When Te in R-3 is calculated with r²SCAN+SOC (remark: The undoped crystal's own electrons and holes change the coefficient by 10 μV/K or more up to 10¹⁸ per cm³ at 600 K and up to 10²⁰ at 900 K, and the second set's often at heavier doping and lower temperature too. Those values hang on the gap, and on giving electrons and holes the same relaxation time. r2SCAN usually makes a gap too narrow. HSE06 gives these bands a gap of 0.77 eV), the intrinsic σ/τ at room temperature is 0.00017 ×10¹⁸ per Ω m s, the intrinsic σ/τ at 600 K is 0.13 ×10¹⁸ per Ω m s and the intrinsic σ/τ at 900 K is 1.5 ×10¹⁸ per Ω m s.
We ran r²SCAN+U on CoIn(BO3)2 in R-3 and found that its low-frequency dielectric constant is 8.7.
When ordered CsNa0.5Li0.5Te0.75Se0.25 in Fmm2 is calculated with GGA-PBEsol, the average electron effective mass is 0.23 m_0.
When Hf4VFe5 in P4/mmm is calculated with r²SCAN, the saturation magnetic polarisation J_s is 0.19 T and the spin polarization at E_F is 13 %.
We ran GGA-PBEsol on NiAs-type BaO (remark: without LO-TO splitting) and found that its highest optical phonon frequency at Γ is 427 cm^-1. When BaO (Fm-3m) is measured, the highest zone-centre phonon is 146 cm⁻¹ (infrared TO mode).
We ran r²SCAN on Zr3NiIrPdAl3 in P-6 and found that its unscreened Drude plasma frequency ħω_p is 2.98 eV, its minimum unscreened ħω_p over polarizations is 1.03 eV, its ħω of the lowest plasmon is 16.61 eV, its solar-weighted absorptance of an optically thick sample is 43 %, its T_lum (film thickness 10 nm) is 17 % and its width of the hyperbolic region is 0.41 eV.
We ran r²SCAN on LuCu3Al2 in Cmmm and found that its unscreened Drude plasma frequency ħω_p is 5.85 eV, its ħω of the lowest plasmon is 15.23 eV, its plasmonic FOM (−Re ε/Im ε) at 633 nm is 0.19, its solar-weighted absorptance of an optically thick sample is 38 %, its T_lum (film thickness 10 nm) is 33 % and its width of the hyperbolic region is 0.00 eV.
We ran r²SCAN+rVV10 on CsScTe2 in R-3m and found that its hole eff. mass (ab plane) is 0.32 m_0 and its hole effective mass along the c axis is 3.1 m_0.
We ran r²SCAN+rVV10 on AgTe2 in P-3m1 and found that its calculated band gap is 0.00 eV.
We ran HSE on an oxygen vacancy neighboring an aluminum vacancy in rhombohedral perovskite LaAlO3 (remark: the host may rearrange around v_Al–v_O(+3); the host may rearrange around v_Al(+1); a level of v_Al–v_O may be missing) and found that its E_b for V_Al[1+] + V_O[2+] → (V_Al–V_O)[3+] (> 0 is attractive) is 1.40 eV.
When CaIn2O4 in Fd-3m is calculated with GGA-PBEsol, the mean atomic volume is 14.2 A^3/atom.
We ran r²SCAN on the (100) surface of TiIr2Ga in I4/mmm (4.1 Å film) and found that its mean nearest-neighbour (NN) spacing is 2.415 angstrom, its slab thickness d between the centres of the outermost atoms is 2.929 angstrom and its shortest nearest-neighbor distance is 2.374 angstrom.
We ran PBE0 on Co2Al5 in P6_3/mmc and found that its θ_Debye is 654 K. When Co2Al5 (P63/mmc) is measured, the Debye temperature is 601 K (single crystal, calorimetric, relaxation calorimetry).
We ran HSE06+SOC on In0.625Al0.375As0.75Sb0.25/Al0.4375Ga0.5625Sb on GaSb(001) and found that its CBM of Al0.4375Ga0.5625Sb relative to In0.625Al0.375As0.75Sb0.25 is 0.735 eV, its VBM of In0.625Al0.375As0.75Sb0.25 relative to Al0.4375Ga0.5625Sb is -0.292 eV, its calculated band gap of In0.625Al0.375As0.75Sb0.25 is 0.676 eV and its calculated band gap of Al0.4375Ga0.5625Sb is 1.120 eV.
When Sc5Rh4Ga in P4/mmm is calculated with r²SCAN, the unscreened Drude plasma frequency ħω_p is 3.74 eV, the minimum unscreened ħω_p over polarizations is 3.67 eV, the ħω of the lowest plasmon is 11.93 eV, the plasmonic FOM (−Re ε/Im ε) at 633 nm is 0.37, the solar-weighted absorptance of an optically thick sample is 42 % and the T_lum (film thickness 10 nm) is 39 %.
When Mg5Pt3 in I4/mcm is calculated with r²SCAN, the Pt 5d projected DOS at the Fermi level (states/eV per Pt atom) is 0.15.
We ran GGA-PBEsol on the (10-11) surface of Hf2CN4 in P-3m1 (5.7 Å film) and found that its surface electron affinity (EA) is 2.89 eV.
When RhPdZnGa in P4mm is calculated with BEEF-vdW, the formation energy is -0.58 eV per atom.
We ran r²SCAN on Sc2Zn3Sn in Fmmm and found that its total spin magnetization with SOC is 0.43 μB per formula unit.
When Cd2InVAs4 in I-4 (+0.75% isotropic strain within the (001) plane) is calculated with r²SCAN, the a-axis length is 6.076 angstrom, the c lattice constant is 11.46 angstrom, the density is 5.419 g cm⁻³, the mean nearest-neighbour (NN) spacing is 2.471 angstrom, the shortest Cd–neighbor distance in the first coordination shell is 2.665 angstrom and the distance from Cd to its farthest first-shell neighbor is 2.689 angstrom.
When Ga3AlNP3 in Amm2 is calculated with r²SCAN, the mean atomic volume is 17.6 A^3/atom.
When the (100) face of BeZn2Te3 in Imm2 (8.4-Å-thick slab) is calculated with r²SCAN+rVV10, the surface electron affinity (EA) is 3.10 eV.
We ran r²SCAN+rVV10 with HSE06 band edges on an InSe(0001) (R3m)/CaMg2As2(0001) (P-3m1) stack and found that its VBM of InSe relative to CaMg2As2 is -1.43 eV and its CBM of InSe relative to CaMg2As2 is -2.15 eV.
We ran r²SCAN+rVV10 on C4H16Cl4CuN2O2 in C2/c and found that its saturation magnetic polarisation J_s is 0.039 T.